ordered SnS0.5Se1.5 [C2/m] (-2% equibiaxial strain in (100)) was studied in PBEsol+D3 (remark: doubtful), where its hole mass (harmonic mean over directions) equals 0.432 m_e. RaThN2 [P63/mmc] was studied in r2SCAN, where its shear modulus equals 49 GPa and its Young's modulus equals 128 GPa. YZn5 [P6/mmm] was studied in LDA, where its computed band gap equals 0.00 eV. A 2D form of SSeSn (lattice parameters set to PtSSe values) was studied in LDA, where its electron affinity equals 5.16 eV. LiHgBi [F-43m] was studied in r2SCAN, where its net moment equals 0.00 μB per atom. Cs2F6PbZn [Fm-3m] was studied in r2SCAN+rVV10, where its density equals 6.06 g/cm³, its energy above competing phases equals -3 meV/atom and its cohesive energy equals 3.95 eV/atom. Within LDA, Cd3Pd2 [P-3m1] is found to have an energy of formation of -0.29 eV per atom. InPd6Ta [P4/mmm] was studied in r2SCAN, where its bulk modulus equals 187 GPa. TiAgAl2 [P4/mmm] was studied in PBEsol, where its lowest optical phonon at the zone centre (negative if imaginary) equals 97.23 cm⁻¹, its resistivity from phonons at 300 K (in the basal plane) equals 29.09 μΩ cm, its resistivity from phonons at 300 K (along c) equals 31.95 μΩ cm, its electron-phonon coupling constant λ equals 0.472 and its electrons' mean free path at 300 K equals 4.890 nm. BrCl2CsSn perovskite [P4/mmm] ((001)-plane biaxial strain: +3%, cell clamped out of plane) was studied in r2SCAN (remark: doubtful), where its energy relative to the unstrained cell equals 11.37 meV/atom. Within HSE06+D3, BSe2Ta2 [P-3m1] is found to have a computed band gap of 0.00 eV. Within r2SCAN+D4, AsClSi [Pnnm] is found to have a density of 3.14 g/cm³ and an energy above competing phases of 42 meV/atom. Br3Cd2Cl3Sr [P31m] was studied in r2SCAN+D3, where its volume equals 29.1 Å³ per atom. S4Zr3 [Cmmm] was studied in r2SCAN, where its computed band gap equals 0.00 eV. Within HSEsol, MoO4Tl [I41/a] is found to have a density of 7.51 g/cm³ and an energy above competing phases of 85 meV/atom. CuAu-ordered In0.5Ga0.5P was studied in PET-OMAD-S (machine-learned potential), where its volume equals 22.7 Å³ per atom. Within HSE06, MgNaSb [Pnma] is found to have a net moment of 0.00 μB per atom. MnNi2O6Rh [R3] was studied in r2SCAN, where its volume equals 9.6 Å³ per atom. Ba2Mn2CP2 [C2/m] (double counting: fixed, kelvin: 600) was studied in PBEsol+DMFT at 600 K with a fixed double counting, where its magnetic ions' share of the states at the poorer edge of the gap by DMFT, taken as 0 if there is no gap or a wide band sets it equals 0.0 %. C3Si2Ti [I-4m2] (+1% equibiaxial strain in (001)) was studied in GLLB-SC, where its computed band gap equals 1.77 eV. Os3Si2Th [P6/mmm] was studied in r2SCAN, where its net moment equals 0.00 μB per atom. KTh2SbTe3 [Cc] was studied in r2SCAN+rVV10, where its energy of formation equals -1.29 eV per atom. MnSiY [P4/nmm] (double counting: fixed, kelvin: 600) was studied in PBEsol+DMFT at 600 K with a fixed double counting, where its magnetic ions' share of the states at the poorer edge of the gap by DMFT, taken as 0 if there is no gap or a wide band sets it equals 0.0 %. AgBiK2 [Cmcm] was studied in HSE06, where its computed band gap equals 1.19 eV. AcSI [P4/nmm] was studied in HSE06, where its computed least direct gap equals 3.82 eV. 575 °C-annealed BP with a BAs content of 40% and beryllium doping of 10^18.5 cm⁻³ (growth conditions: 900 °C, anion share 0.4, 10^−3 bar hydrogen) was studied in VASP (PBEsol with hybrid band edges) (remark: in holes, at the solubility limit), where its log10 of the doping limit per cm³ equals 18.57. Within r2SCAN+rVV10, LaSbSc [I4/mmm] is found to have an energy of formation of -1.05 eV per atom. Within PBE, Li8OSe3 [Pm-3m] (remark: doubtful: the cell and its end members may not have kept one structure) is found to have an energy of mixing from Li2O and Li2Se in the Fm-3m structure of 112.7 meV/atom. Within r2SCAN+rVV10, K2NiO2 [I4/mmm] is found to have an energy of formation of -1.35 eV per atom. Within r2SCAN+rVV10, Cs2NiO3 [C2/m] is found to have an energy above competing phases of 9 meV/atom. Within PET-OMAD-S (machine-learned potential), wurtzite indium monoantimonide (relaxed from Cmc2_1) is found to have a volume of 34.6 Å³ per atom. Experiment gives InSb (F-43m) a volume of 33.85 Å³/atom (diffraction). Within PBEsol, CsO [Immm] (+2.4% biaxial strain in the (001) plane) is found to have a lowest optical phonon at the zone centre (negative if imaginary) of 63.92 cm⁻¹.